1. Ga₃InP₃As in Pm, no. 6: PET-OMat-S (machine-learned potential) V/N 22.9 Å³/atom
2. InMn₂KBr₆ in C2/c, no. 15: r2SCAN+U+rVV10 V/N 32.8 Å³/atom
3. SnPt2S2Te4 in C2/m: r2SCAN+D3(BJ) V/N 24.9 Å³/atom
4. Al₂CuPt in Cmme, no. 67: HSE V/N 13.8 Å³/atom
5. β-silicon nitride in P6₃/m, no. 176: GFN1-xTB (tight binding) V/N 11.3 Å³/atom [experimental value: volume 10.39 Å³/atom (150 K, diffraction)]
6. hexagonal boron nitride, at 8 GPa: r2SCAN+rVV10 V/N 7.8 Å³/atom [experimental value: BN (P63/mmc) at ambient pressure: volume 9.04 Å³/atom (diffraction)]
7. CClN in R3m, no. 160: r2SCAN+D3(BJ)+SOC V/N 19.5 Å³/atom [experimental value: CClN (Pmmn): volume 21.63 Å³/atom (diffraction)]
8. FeGe₂O₄ in Imma, no. 74: r2SCAN+U V/N 11.8 Å³/atom